Simulation summary

According to r²SCAN, Mn3Cr3B8 in #25 has a magnetization of 0.86 T and a spin polarization of the density of states at the Fermi level of 11 %.

At the r²SCAN level, CaSeO4 in Ima2 shows an ion-clamped dielectric constant (r²SCAN) of 3.08.

According to GGA-PBEsol, yttrium monocarbide in #63 has a mass density of 5.364 g/cc, a mean nearest-neighbour distance of 2.066 Å, a lattice parameter a of 3.346 Å, a b-axis length of 12.82 Å, a unit-cell parameter c of 2.913 Å and an average of the 2 shortest interatomic distances from the C site of 1.640 Å.

At the r²SCAN level, InPdY in #189 shows a superconducting energy gap of 0.61 meV, a relative width of the superconducting gap distribution of 40 %, a superconducting London penetration depth of 69 nm, a superconducting coherence length of 70 nm, a Sommerfeld constant γ including the electron-phonon factor (1 + λ) of 11 mJ/(K² mol of formula units) and a spin-summed Fermi-level DOS of 0.91 per eV per atom.

According to r²SCAN, AlSc2N3 in #139 has an atomic volume of 10.5 Å³ per atom.

According to r2SCAN with HSE06 band edges, Pt3La/a-SiO2 (remark: a learned potential made the glass; doubtful) has a p-type SBH of 5.66 eV.

At the r2SCAN+rVV10 level, melt-quenched amorphous Si17Ba10.3Nb8.1O64.6 (remark: a learned potential made the glass; this method failed its lab check; its conductivities tend to be low) shows a harmonic (Allen-Feldman) thermal conductivity at 600 K of 0.624 W m⁻¹ K⁻¹.

At the r²SCAN level, Sc2Ba2O5 in #12 (constrained to the Ba2In2O5 lattice) shows a frequency of the lowest Γ-point optical mode (negative values denote imaginary frequencies) of 80.75 cm-1, an average ε∞ of 3.813 and a mean long-wavelength refractive index of 1.953.

At the HSE level, Pb3SnO6 in #146 shows a calculated band gap of 2.27 eV.

According to r²SCAN, U3CeTl2O12 in #166 has a Tl 6s orbital occupancy per atom of 1.9, an occupied Tl 6s band center relative to the valence band maximum of -2.89 eV, a Tl 6p orbital occupancy per atom of 0.4, an occupied Tl 6p band center relative to the valence band maximum of -2.12 eV, a Ce 5d orbital occupancy per atom of 1.3 and an occupied Ce 5d band center relative to the valence band maximum of -2.71 eV.

Experiment gives unstrained BeS (F-43m) a band gap of 5.5 eV. According to BLYP, zincblende beryllium monosulfide ((110) in-plane biaxial strain of -1%) has a calculated band gap of 3.28 eV.

At the r²SCAN level, YAlWO6 in P-31c (at 600 K) shows a phonon frequency below which 50% of the heat is carried for a grain size of 100 nm of 75 cm-1 and a phonon frequency below which 90% of the heat is carried for a grain size of 100 nm of 235 cm-1.

According to r2SCAN+rVV10, Ba2NiRh in R3m has a magnetic moment per atom of 0.16 μ_B/atom.

At the r²SCAN level, barium yttrium niobate in #225 (remark: has imaginary modes) shows a softest phonon mode frequency (negative if unstable) of -79 cm-1 and a maximum phonon wavenumber of 808 cm-1.

According to r2SCAN+rVV10, a TbTe(100) (Fm-3m)/Lu2Ti2O7(100) (Fd-3m) stack (remark: this method failed a lab check: work of separation) has a work of separation of 1.49 J m⁻².

At the r2SCAN+SOC level, PdHfSi in #62 (remark: The undoped crystal's own electrons and holes change the coefficient by 10 μV/K or more up to 10²⁰ per cm³ at 300 K, up to 10²¹ at 600 K and up to 10²¹ at 900 K, and the second set's often at heavier doping and lower temperature too. Those values, of which some even have their sign reversed, hang on the overlap, and on giving electrons and holes the same relaxation time. HSE06 gives these bands no gap) shows an intrinsic electrical conductivity in the a direction divided by the relaxation time at 300 K of 19 ×10¹⁸ per Ω m s, an intrinsic electrical conductivity in the a direction divided by the relaxation time at 600 K of 22 ×10¹⁸ per Ω m s, an intrinsic electrical conductivity in the a direction divided by the relaxation time at 900 K of 28 ×10¹⁸ per Ω m s, an intrinsic electrical conductivity in the b direction divided by the relaxation time at 300 K of 29 ×10¹⁸ per Ω m s, an intrinsic electrical conductivity in the b direction divided by the relaxation time at 600 K of 35 ×10¹⁸ per Ω m s and an intrinsic electrical conductivity in the b direction divided by the relaxation time at 900 K of 42 ×10¹⁸ per Ω m s.

Measurements on GaTbRb2Si4O12 (C2/c) find a volume of 15.33 Å³/atom (293 K, diffraction). At the r²SCAN level, GaTbRb2Si4O12 in #15 shows an atomic volume of 15.3 Å³ per atom.

According to r²SCAN, a neutral In-site vacancy (V_In) (9-fold site) in InSr2 in #157 (simulation box of 27 atoms) has a N(E) within ~0.4 eV of EF of 0.694 states/eV per atom.

At the r²SCAN level, CuCaSrO3 in #44 shows a mh* (∥ b) of 0.28 m_e, a m*h,∥c of 4.6 m_e and an a-axis hole effective mass of 44 m_e.

According to r²SCAN, strontium metaborate in #60 has a Sr-site Vzz of 1.71 ×10²¹ V/m², a Sr quadrupolar asymmetry parameter ηQ of 0.58, a modulus of the strontium nuclear quadrupole coupling e²Qq/h of 12.6 MHz, a highest ν_NQR(Sr) of 2.04 MHz, a B-site Vzz of 2.54 ×10²¹ V/m² and a B quadrupolar asymmetry parameter ηQ of 0.54.

According to MS-B86bl, ScCoAl2 in P4/mmm (remark: doubtful: the cell and its end members may not have kept one structure) has a ScAl–CoAl mixing energy (Pm-3m endmembers as reference) of 244.8 meV atom⁻¹.

According to optB88-vdW, NiB2 in #194 has a calculated band gap of 0.00 eV.

According to rev-vdW-DF2, a (100) slab of Au2BaP4 in #70 (4.9 Å thin film) has a VBM depth below vacuum of 4.05 eV.

According to r2SCAN's bands fitted to HSE06's (with spin-orbit coupling), ZrSnO4 in Cmmm has an Eg used (HSE06+SOC) of 3.90 eV.